Calculated properties

Compound & Symmetry & System & measured & Theory & Remark & Atomic volume [Å3/atom] \\
\hline
In$_7$Sn$_2$ & P$\bar{3}$1m & ε$_{biax}$ = -0.8% in the (11$\bar{2}$0) plane & - & HSE12s & - & 26.5 \\
ordered GaP$_{0.4}$Sb$_{0.6}$ & I$\bar{4}$m2 & - & - & PBEsol & - & 24.9 \\
PdRuF$_6$ & P$\bar{3}$ & - & - & PBEsol & - & 12.6 \\
Ca$_2$Ir$_3$PdGa$_4$ & P$\bar{4}$m2 & - & - & r2SCAN & - & 18.2 \\
MnIr$_{0.75}$Al$_{0.25}$ & P4/mmm & randomly substituted solid solution & - & r2SCAN & - & 13.8 \\
GaAlBP3 & P3m1 & - & - & r2SCAN & - & 17.5 \\
Pd$_2$NiSn & P4/mmm & - & - & HSEsol & - & 14.4 \\
spinel MnCr$_2$S$_4$ & - & - & volume 18.45 Å³/atom (diffraction) & r2SCAN & - & 18.4 \\
K$_6$CdTe$_4$ & P6$_3$mc & - & - & r²SCAN+rVV10 & - & 39.3 \\
La$_6$Sn$_2$GeTe$_3$ & C2/m & - & - & r²SCAN+rVV10 & - & 34.2 \\
Sr$_2$NpO$_4$ & Pbam & - & - & r2SCAN & - & 16.3 \\
AgCd$_2$InS$_4$ & I$\bar{4}$2m & - & - & r²SCAN+rVV10 & - & 24.6 \\
BiCuNiSe$_3$ & P2$_1$2$_1$2$_1$ & - & - & r2SCAN & - & 21.8 \\
Sc$_2$Cu & I4/mmm & - & - & PBEsol & - & 19.3 \\
Sr2MnGe2OS6 & P-421m & - & volume 23.42 Å³/atom (293 K, diffraction) & r2SCAN & - & 23.6 \\
Ti3Mo5 & P4/mmm & - & - & r2SCAN & - & 15.7 \\
SrNi2Al3 & Cmcm & - & - & r2SCAN & - & 17.3 \\
MnPtAl & P6$_3$/mmc & - & - & LAK & - & 15.3 \\
NiNF & P$\bar{3}$m1 & - & - & r²SCAN+rVV10 & - & 9.8 \\
Y$_2$Cu$_3$Al$_2$ & C2/m & - & - & PET-MAD-S 1.6 (machine-learned potential) & - & 18.2 \\
RuS & P6$_3$/mmc & - & - & r2SCAN & - & 14.4 \\
Hg5S3Se2 & Cm & - & - & PET-OMAD-S (machine-learned potential) & - & 26.7 \\
Sc$_4$CoRu$_2$Sn & R$\bar{3}$m & - & - & r2SCAN & - & 17.6 \\
Ca$_6$Sn$_2$O & Fm$\bar{3}$m & - & - & r2SCAN & - & 26.4 \\
WCo5 & Cmmm & -1.2% biaxial strain in the (001) plane & - & EAM (force field) & doubtful: it relaxed to a cell whose proportions differ from the given one's by over 8% & 11.9 \\
Mg$_2$Zn$_5$Se$_2$Te$_5$ & R3m & - & - & PET-OMat-S (machine-learned potential) & - & 29.0 \\
Nb$_2$VCo$_9$ & P4/mmm & - & - & r2SCAN & - & 11.6 \\
TlCeMnS3 & Pnma & - & - & r2SCAN & - & 24.5 \\
CsPbHgBr3 & C2/m & - & - & r²SCAN+rVV10 & - & 36.0 \\
Si$_2$C & I$\bar{4}$m2 & - & - & rSCAN & - & 13.0 \\
Ba$_5$Sb$_3$Cl & P6$_3$/mcm & - & - & r²SCAN+rVV10 & - & 37.9 \\
LaZnInSe$_3$ & Cmcm & - & - & r²SCAN+rVV10 & - & 28.4 \\